DFT results

hexagonal Mg4IrPdSi2 (magnesium iridium palladium silicide) (space group P-6m2)
functional: DFT (r2SCAN)
average Bader volume of Mg: 6.3 Å3
average Bader volume of Ir: 37.5 Å3
average Bader volume of Pd: 31.3 Å3
average Bader volume of Si: 20.4 Å3

Al3Zr (space group P4/mmm), on the lattice of Mg3Zr
functional: DFT (PBEsol)
ρλ perpendicular to the c-axis: 11.85 10⁻¹⁶ Ω m²
c-axis resistivity scaling figure of merit (ρ_0λ): 10.40 10⁻¹⁶ Ω m²

PuBr3-type DyCl3
functional: hybrid DFT (HSE06)
remark: 4f levels left out
calculated minimum direct energy gap: 4.96 eV

rhombohedral YB (yttrium boride) (space group R-3m)
functional: DFT (r2SCAN)
ħω_ph at 50% of cumulative ρ(77 K): 17 meV

orthorhombic TbRhGe (terbium rhodium germanide) (space group Pnma)
functional: DFT (r2SCAN)
principal component of the electric field gradient at the rhodium site: 5.05 ×10²¹ V/m²
EFG asymmetry parameter η at the Rh site: 0.42
principal component of the electric field gradient at the germanium site: 3.66 ×10²¹ V/m²
EFG asymmetry parameter η at the Ge site: 0.33
size of the Ge NMR quadrupolar coupling C_Q: 17.3 MHz
highest nuclear quadrupole resonance frequency of germanium: 2.86 MHz

MoMn2B4 (space group Immm), j: 0.53, double counting: fixed, kelvin: 600
functional: PBEsol+DMFT at 600 K with J = 0.53 eV and a fixed double counting
magnetic-ion PDOS normalized to the total DOS at the poorer DMFT gap edge (0 when the gap is absent or determined by a wide band): 0.00 %

orthorhombic ordered MgSe0.6Te0.4 (space group Imm2)
functional: DFT (r2SCAN)
formation energy per atom: -1.29 eV per atom

orthorhombic Ba3Pt4Sb4 (barium platinum antimonide) (space group Immm)
functional: r2SCAN+rVV10
formation energy per atom: -0.95 eV per atom

Sr4RhGa3 (space group Pmm2)
functional: DFT (r2SCAN)
closest Rh–Ga contact distance: 2.47 Å
closest Ga–Ga contact distance: 2.58 Å
closest Sr–Rh contact distance: 3.15 Å
closest Sr–Ga contact distance: 3.24 Å

triclinic Gd3AlCrS7 (gadolinium aluminum chromium sulfide) (space group P1)
functional: DFT (r2SCAN)
Gd root mean square displacement (1D RMSD) at 0 K: 0.037 Å
Al root mean square displacement (1D RMSD) at 0 K: 0.050 Å
Cr root mean square displacement (1D RMSD) at 0 K: 0.047 Å
S root mean square displacement (1D RMSD) at 0 K: 0.051 Å

orthorhombic intermetallic AuZnAl (space group Fddd)
functional: DFT (r2SCAN)
mean atomic volume: 18.1 Å³/atom

orthorhombic MnFe2B4 (manganese iron boride) (space group Immm), (110)-oriented surface
functional: DFT (r2SCAN)
γ_surf: 2.05 J m-2

orthorhombic La2BiCuSe5 (lanthanum bismuth copper selenide) (space group Cmc21)
functional: r2SCAN+rVV10 shifted to the HSE06 gap
refractive index for 589 nm light polarised parallel to the a-axis: 4.21
n_b(589 nm): 4.37
RI at 589 nm (along c): 3.88

chalcopyrite BeSiAs2, electron carriers
functional: HSE06 with spin–orbit coupling
Seebeck coefficient at 300 K and a carrier concentration of 1e+18 cm⁻³: -492 μV K⁻¹
Seebeck coefficient at 300 K and a carrier concentration of 1e+19 cm⁻³: -297 μV K⁻¹
Seebeck coefficient at 300 K and a carrier concentration of 1e+20 cm⁻³: -123 μV K⁻¹
Seebeck coefficient at 300 K and a carrier concentration of 1e+21 cm⁻³: -38 μV K⁻¹

BaVTeO6 (space group P-31c), at 600 K
functional: DFT (r2SCAN)
lattice thermal conductivity along the a axis within a single 100 nm grain: 2.2 W m⁻¹ K⁻¹
κ_L along b in a single 100 nm grain: 2.2 W m⁻¹ K⁻¹
κ_L ∥ c (within one 100 nm grain): 1.1 W m⁻¹ K⁻¹

InGaP2 (112) [zincblende (110)] on a ZnF2 (100) substrate
functional: r2SCAN+rVV10
work of interfacial separation: 0.89 J m-2
shortest film–substrate distance: 1.90 Å
interfacial dipole: -1.06 eV

SiP (space group Cm)
functional: hybrid DFT (HSE06)
calculated VBM–CBM gap: 0.93 eV
lab value: SiP (Cmc21): band gap 1.71 eV

chalcopyrite AlAgTe2
functional: r2SCAN and r2SCAN+rVV10
highest polar LO phonon frequency: 333 cm-1

amorphous Zr64Al17Hf14La5 oxynitride with 38% N
functional: r2SCAN+rVV10
remark: a learned potential made the glass; this method failed its lab check; its conductivities tend to be low
vibrational thermal conductivity at 600 K in the Allen–Feldman model: 1.05 W m⁻¹ K⁻¹

orthorhombic YCuZrS4 (yttrium copper zirconium sulfide) (space group Imma), at 300 kelvin
functional: DFT (r2SCAN)
median free path ℓ of the phonons that carry heat: 58 nm
v_median of heat-carrying phonons: 2.6 km/s
thermal-conductivity-weighted median phonon lifetime: 19 ps

ferroelectric orthorhombic HfO2, substitutional Sc impurity at the Hf site next to a substitutional La impurity at the Hf site
functional: PBE0
remark: the host may rearrange around La_Hf–Sc_Hf(+2); the host may rearrange around La_Hf(+1); the host may rearrange around Sc_Hf(+1)
association energy (> 0 is attractive) for La(Hf)^{•} + Sc(Hf)^{•} → (La(Hf)–Sc(Hf))^{••}: 0.91 eV

tetragonal Sr10MgRu4O20 (strontium magnesium ruthenium oxide) (space group I4/m), at 600 kelvin
functional: DFT (r2SCAN)
lattice thermal conductivity κ_L in the a direction: 2.4 W m⁻¹ K⁻¹
b-axis lattice thermal conductivity: 2.4 W m⁻¹ K⁻¹
κ_lat (c axis): 1.9 W m⁻¹ K⁻¹

tetragonal Rb2AgAuH6 (rubidium silver gold hydride) (space group I4/mmm), (100)-oriented surface, 8.7 Å thick film
functional: HISS
calculated minimum vertical band gap: 4.078 eV

monoclinic C14H8AgN5 (space group C2/c)
functional: r2SCAN+rVV10
C46: 1.7 GPa